First-principles data

Compound  Space group  Case  experiment  Theory  Remark  Result
trigonal KLiCeBr₆  P-31c, trigonal  -  -  r2SCAN + spin-orbit coupling  -  valence-band spin splitting 0.00 meV; coefficient α of the SOC-induced valence-band spin splitting 0.00 eV Å; spin-orbit-induced spin splitting in the conduction band 0.00 meV; conduction-band spin-splitting coefficient α 0.00 eV Å
trigonal Ga₆N₂P₃As  P3m1, trigonal  -  -  DFT-HSE06  -  density of states within about 0.4 eV of the Fermi energy 0.034 states/eV per atom
monoclinic MnFe₂Ga₃  C2/m, monoclinic  double counting: fixed, bands: pbesol, kelvin: 600  -  PBEsol+DMFT at 600 K with a fixed double counting, paramagnetic  -  band gap of the paramagnetic state from DMFT 0.0 eV; long-time μ_loc (DMFT) 2.97 Bohr magnetons; largest instantaneous local magnetic moment along one axis from DMFT 3.25 Bohr magnetons
Ti3Ni4Zn2  P-3m1  -  -  DFT-r2SCAN  -  Re(ε) at 633 nm 6.8; absorptive part ε_2 of the complex permittivity for 633 nm light 21
rhombohedral K₃Rh₃NpS₈  R-3m, rhombohedral  -  -  DFT-HSE06  -  calculated smallest direct band-gap energy E_g,dir 2.03 eV
monoclinic SrV(PO₄)₂  C2/m, monoclinic  -  -  r2SCAN+U shifted to the HSE06 gap  -  589 nm refractive index for polarization 18° off the c-axis 1.81; index of refraction at 589 nm for light polarized almost perpendicular to the ac-plane 1.81; refractive index for 589 nm light polarised at an angle of 21° to the a-axis 1.98
orthorhombic KFeCl₃  Pnma, orthorhombic  -  -  r2SCAN+U  -  average net Bader charge per K atom 0.87 e; average net Bader charge per Fe atom 1.36 e; average net Bader charge per Cl atom -0.74 e
hexagonal LaIrSn  P-62m, hexagonal  (11-20) surface  -  DFT-r2SCAN  -  surface energy per unit area 1.14 J m-2
tetragonal HfPd₁₄Zn  P4/mmm, tetragonal  -  -  DFT-r2SCAN  -  unscreened intraband plasma energy 4.31 eV; minimum unscreened plasma energy over polarizations 3.89 eV; localized surface plasmon resonance quality factor −ε_1/ε_2 at 633 nm 0.50; fraction of incident sunlight absorbed by an opaque specimen 33 %; visible light transmittance of a 10 nm film 23 %; hyperbolic window width 0.00 eV
C3H6O2  P21/c  -  -  r2SCAN+rVV10  -  heat of formation -0.55 eV atom⁻¹
orthorhombic Ca₆Co(CN₂)₂N₃  P2₁2₁2, orthorhombic  -  -  DFT-r2SCAN  -  stiffness matrix element C44 13.6 GPa; stiffness matrix element C55 39.0 GPa; stiffness matrix element C66 41.3 GPa
hexagonal Zr₆Al₂P  P-62m, hexagonal  -  -  AM05  -  heat of formation -0.64 eV atom⁻¹
fluorite-type PtGa₂  Fm-3m, cubic  -1% uniaxial strain along [001]  unstrained PtGa2 (Fm-3m): resistivity = 19.05 μΩ cm (single crystal, 293 K, four-probe)  DFT-r2SCAN  -  minimum optical phonon frequency ω_min at the Γ point (imaginary modes negative) 164.1 cm⁻¹; phonon contribution to the basal-plane electrical resistivity at 300 K 10.88 uOhm cm; c-axis resistivity due to electron-phonon scattering at 300 K 11.39 uOhm cm; electron-phonon coupling strength λ 0.703; electronic mean free path ℓ at 300 K 7.896 nm
trigonal Bi₁₅Mg₃₂NbO₇₂  P3, trigonal  -  -  DFT-r2SCAN  -  net spin moment 0.00 μB/atom
PtS₂/WSSe heterobilayer  -  -  -  r2SCAN+rVV10  -  adhesion energy 16.5 meV/Å²; interlayer distance d 3.47 Å; interface dipole barrier 0.120 eV
chalcopyrite AgAlS₂  I-42d, tetragonal  (110) surface, sites: 1  -  RPA, on RPBE's structures  -  RPA adsorption energy of CO -0.36 eV
LiNbO3-type ZnTiO3  R3c  -  ZnTiO3 (R-3): band gap = 3.1 eV  DFT-PBEsol  -  calculated E_gap 2.84 eV
RhPtCuAl  Pmmm  -  -  DFT-r2SCAN  -  minimum optical phonon frequency ω_min at the Γ point (imaginary modes negative) 83.01 cm⁻¹
tetragonal MgHgCd₂Se₄  I-42m, tetragonal  -  -  HSEsol, of the electrons alone, at long wavelengths  -  birefringence 0.012; real part of the refractive index 2.491
tetragonal Fe₄PtAl₅  P4/mmm, tetragonal  -  -  DFT-r2SCAN  -  maximum spin moment within an atomic sphere 2.21 Bohr magnetons
chalcopyrite ZnGeP₂  -  -  -  vdW-DF2  -  minimum optical phonon frequency ω_min at the Γ point (imaginary modes negative) 92.45 cm⁻¹
orthorhombic Sc₂MgMo  Pmmm, orthorhombic  -  -  DFT-r2SCAN  -  CIELAB lightness L* 77; color coordinate a* -4; b* value 0.00; CIE 1976 a,b chroma 4
tetragonal Y₂MnCoSi₂  P-4m2, tetragonal  -  -  DFT-r2SCAN  -  site-projected magnetic moment of Y 0.03 Bohr magnetons; site-projected magnetic moment of Mn 3.29 Bohr magnetons; site-projected magnetic moment of Co -1.09 Bohr magnetons; site-projected magnetic moment of Si -0.05 Bohr magnetons
amorphous La39Hf32Al29 oxide  -  -  -  r2SCAN+rVV10  a learned potential made the glass  Cahill-Pohl minimum thermal conductivity at 300 K 0.86 W/mK; high-temperature minimum thermal conductivity (Cahill model) 0.94 W/mK; P-wave velocity V_P 4.76 km s⁻¹; v_T 2.51 km s⁻¹